Computed values

When unstrained YKS2 (R-3m) is measured, the volume is 25.54 Å³/atom (293 K, diffraction). At the SevenNet-l3i5+D3(BJ) (machine-learned potential) level, YKS2 in R-3m (ε_biax = -1.5% in the (0001) plane) shows an average volume per atom of 24.8 Å3/atom. In experiments on Sr2Sb (I4/mmm), the volume is 36.29 Å³/atom (diffraction). According to r2SCAN, Sr2Sb in I4/mmm has an average volume per atom of 37.8 Å3/atom. At the PBEsol level, Rh2CdSn in Fm-3m shows an average volume per atom of 16.1 Å3/atom. According to PBE, Pb2Hg in I4/mcm has an average volume per atom of 29.9 Å3/atom. In the lab, HfW2 (Fd-3m) shows a volume of 18.28 Å³/atom (diffraction). According to PET-OMAD-S (machine-learned potential), C15 HfW2 in Fd-3m has an average volume per atom of 17.9 Å3/atom. As measured, KH (Fm-3m) has a volume of 23.15 Å³/atom (diffraction). According to HSE06+D3, KH in Pm-3m has an average volume per atom of 17.6 Å3/atom. According to r2SCAN+U, VO2F in P3_2 has an average volume per atom of 12.8 Å3/atom. According to PBEsol, BiAgLi in P-6m2 has an average volume per atom of 22.4 Å3/atom. According to r2SCAN, Ir4MgY in F-43m has an average volume per atom of 17.1 Å3/atom. At the r2SCAN+rVV10 level, HgLiI in Cmcm shows an average volume per atom of 27.6 Å3/atom. According to PBE, AlMoF6 in Fm-3m has an average volume per atom of 14.7 Å3/atom. At the PBE level, LiKI2 in P4/mmm shows an average volume per atom of 38.3 Å3/atom.